r²SCAN predicts that Ca5Si2N6 (space group C2/c) (evaluated at temperature T = 600 K) has an a-axis lattice thermal conductivity of 1.8 W/(m·K), a lattice thermal conductivity κl in the b direction of 1.4 W/(m·K) and a lattice thermal conductivity κl in the c direction of 1.6 W/(m·K).

r2SCAN+rVV10 predicts that AgIn2AsS2 (space group I-4m2) (evaluated at temperature T = 300 K) has an a-axis lattice thermal conductivity of 1.8 W/(m·K), a lattice thermal conductivity κl in the b direction of 1.8 W/(m·K) and a lattice thermal conductivity κl in the c direction of 0.67 W/(m·K).

r2SCAN+rVV10 gives Hg2CdTe2S (space group Cmc21) (evaluated at temperature T = 300 K) an a-axis lattice thermal conductivity of 0.39 W/(m·K), a lattice thermal conductivity κl in the b direction of 0.40 W/(m·K) and a lattice thermal conductivity κl in the c direction of 0.50 W/(m·K).

r2SCAN+rVV10 predicts that KSb2 (space group C2/m) (evaluated at temperature T = 300 K) has an a-axis lattice thermal conductivity of 0.78 W/(m·K), a lattice thermal conductivity κl in the b direction of 1.8 W/(m·K) and a lattice thermal conductivity κl in the c direction of 0.73 W/(m·K).

r²SCAN predicts that BaHf4(PO4)6 (space group R-3) (evaluated at temperature T = 300 K) has an a-axis lattice thermal conductivity of 1.0 W/(m·K), a lattice thermal conductivity κl in the b direction of 1.0 W/(m·K) and a lattice thermal conductivity κl in the c direction of 1.1 W/(m·K).

r²SCAN predicts that AgMg2AlS4 (space group I-42m) (evaluated at temperature T = 600 K) has an a-axis lattice thermal conductivity of 1.6 W/(m·K), a lattice thermal conductivity κl in the b direction of 1.6 W/(m·K) and a lattice thermal conductivity κl in the c direction of 1.8 W/(m·K).

r²SCAN gives Sr4MgSi2N6 (space group Fddd) (evaluated at temperature T = 600 K) an a-axis lattice thermal conductivity of 3.6 W/(m·K), a lattice thermal conductivity κl in the b direction of 1.5 W/(m·K) and a lattice thermal conductivity κl in the c direction of 1.7 W/(m·K).

r²SCAN gives La5B4N9 (space group Pbcm) (evaluated at temperature T = 600 K) a κL of 1.2 W/(m·K), an isotopically pure lattice thermal conductivity of 1.2 W/(m·K), a κ_lat (grain size 100 nm) of 1.1 W/(m·K), a phononic thermal diffusivity of 0.44 mm²/s, a constant-volume heat capacity of 2.70 MJ/(m³ K) and a heat-capacity-weighted mean anharmonic linewidth relative to frequency (%) of 4.8.

r2SCAN+U predicts that CdV2(P2O7)2 (space group P-1) (evaluated at temperature T = 600 K) has a κL of 1.6 W/(m·K), an isotopically pure lattice thermal conductivity of 1.6 W/(m·K), a κ_lat (grain size 100 nm) of 1.5 W/(m·K), a phononic thermal diffusivity of 0.53 mm²/s, a constant-volume heat capacity of 2.98 MJ/(m³ K) and a heat-capacity-weighted mean anharmonic linewidth relative to frequency (%) of 6.2.

In the lab, GaSe (P-6m2) shows a thermal conductivity of 16.2 W/(m K) (single crystal, in the basal plane, 300 K, read from curves of Guseinov & Rasulov 1966). r2SCAN+rVV10 predicts that 4H-gallium(II) selenide (evaluated at temperature T = 300 K) has a κL of 17 W/(m·K), an isotopically pure lattice thermal conductivity of 18 W/(m·K), a κ_lat (grain size 100 nm) of 7.9 W/(m·K), a phononic thermal diffusivity of 11 mm²/s, a constant-volume heat capacity of 1.59 MJ/(m³ K) and a heat-capacity-weighted mean anharmonic linewidth relative to frequency (%) of 0.71.

r²SCAN gives SrAs2O6 (space group P-31m) (evaluated at temperature T = 600 K) an a-axis lattice thermal conductivity of 7.9 W/(m·K), a lattice thermal conductivity κl in the b direction of 7.9 W/(m·K) and a lattice thermal conductivity κl in the c direction of 3.3 W/(m·K).

r²SCAN predicts that KAgCO3 (space group Ibca) (at 300 K) has a κL of 1.5 W/(m·K), an isotopically pure lattice thermal conductivity of 1.5 W/(m·K), a κ_lat (grain size 100 nm) of 1.2 W/(m·K), a phononic thermal diffusivity of 0.74 mm²/s and a constant-volume heat capacity of 2.03 MJ/(m³ K).

r²SCAN gives LaCu2O4 (space group C2/c) (evaluated at temperature T = 300 K) an a-axis lattice thermal conductivity of 12 W/(m·K), a lattice thermal conductivity κl in the b direction of 13 W/(m·K) and a lattice thermal conductivity κl in the c direction of 12 W/(m·K).

r²SCAN predicts that TiPd4Al5 (space group P4/mmm) (evaluated at temperature T = 300 K) (remark: metallic, and in good metals electrons carry most of the heat; the lattice part leaves out scattering by electrons, so may be too high) has an a-axis lattice thermal conductivity of 4.6 W/(m·K), a lattice thermal conductivity κl in the b direction of 4.6 W/(m·K) and a lattice thermal conductivity κl in the c direction of 2.5 W/(m·K).

r²SCAN predicts that CaY2ZrO6 (space group R3) (evaluated at temperature T = 300 K) has a κL of 9.3 W/(m·K), an isotopically pure lattice thermal conductivity of 9.3 W/(m·K), a κ_lat (grain size 100 nm) of 5.0 W/(m·K), a phononic thermal diffusivity of 3.9 mm²/s, a constant-volume heat capacity of 2.37 MJ/(m³ K) and a heat-capacity-weighted mean anharmonic linewidth relative to frequency (%) of 1.8.

r2SCAN+rVV10 gives BiTeSe (space group C2/m) (at 600 K) an a-axis lattice thermal conductivity of 0.56 W/(m·K), a lattice thermal conductivity κl in the b direction of 1.2 W/(m·K) and a lattice thermal conductivity κl in the c direction of 0.62 W/(m·K).

r²SCAN gives gallium iodate (space group P63) (evaluated at temperature T = 600 K) an a-axis lattice thermal conductivity of 1.1 W/(m·K), a lattice thermal conductivity κl in the b direction of 1.1 W/(m·K) and a lattice thermal conductivity κl in the c direction of 1.0 W/(m·K).

r2SCAN+rVV10 gives CaLa2Se4 (space group P2/m) (evaluated at temperature T = 300 K) an a-axis lattice thermal conductivity of 3.0 W/(m·K), a lattice thermal conductivity κl in the b direction of 3.9 W/(m·K) and a lattice thermal conductivity κl in the c direction of 2.2 W/(m·K).

r2SCAN+rVV10 predicts that ZnMnAl4Se8 (space group P-4) (evaluated at temperature T = 300 K) has an a-axis lattice thermal conductivity of 6.5 W/(m·K), a lattice thermal conductivity κl in the b direction of 6.5 W/(m·K) and a lattice thermal conductivity κl in the c direction of 7.4 W/(m·K).

r²SCAN predicts that Zn2Sn2As3N (space group C2) (evaluated at temperature T = 600 K) has a κL of 4.5 W/(m·K), an isotopically pure lattice thermal conductivity of 4.6 W/(m·K), a κ_lat (grain size 100 nm) of 2.7 W/(m·K), a phononic thermal diffusivity of 2.4 mm²/s, a constant-volume heat capacity of 1.86 MJ/(m³ K) and a heat-capacity-weighted mean anharmonic linewidth relative to frequency (%) of 2.1.

r2SCAN+U predicts that DyCrO3 (space group Pnma) (at 300 K) has a κL of 9.5 W/(m·K), an isotopically pure lattice thermal conductivity of 9.5 W/(m·K), a κ_lat (grain size 100 nm) of 5.1 W/(m·K), a phononic thermal diffusivity of 3.3 mm²/s, a constant-volume heat capacity of 2.89 MJ/(m³ K) and a heat-capacity-weighted mean anharmonic linewidth relative to frequency (%) of 1.4.

r2SCAN+rVV10 predicts that TlTbP2Se6 (space group P21) (evaluated at temperature T = 300 K) has a κL of 0.69 W/(m·K), an isotopically pure lattice thermal conductivity of 0.70 W/(m·K), a κ_lat (grain size 100 nm) of 0.50 W/(m·K), a phononic thermal diffusivity of 0.47 mm²/s, a constant-volume heat capacity of 1.47 MJ/(m³ K) and a heat-capacity-weighted mean anharmonic linewidth relative to frequency (%) of 2.2.

r2SCAN+U predicts that ZnNiF6 (space group R-3) (evaluated at temperature T = 300 K) has a κL of 6.5 W/(m·K), an isotopically pure lattice thermal conductivity of 6.5 W/(m·K), a κ_lat (grain size 100 nm) of 4.7 W/(m·K), a phononic thermal diffusivity of 2.2 mm²/s, a constant-volume heat capacity of 3.00 MJ/(m³ K) and a heat-capacity-weighted mean anharmonic linewidth relative to frequency (%) of 2.6.

r²SCAN gives ZnBeGe2N4 (space group I-4) (at 300 K) an a-axis lattice thermal conductivity of 47 W/(m·K), a lattice thermal conductivity κl in the b direction of 47 W/(m·K) and a lattice thermal conductivity κl in the c direction of 58 W/(m·K).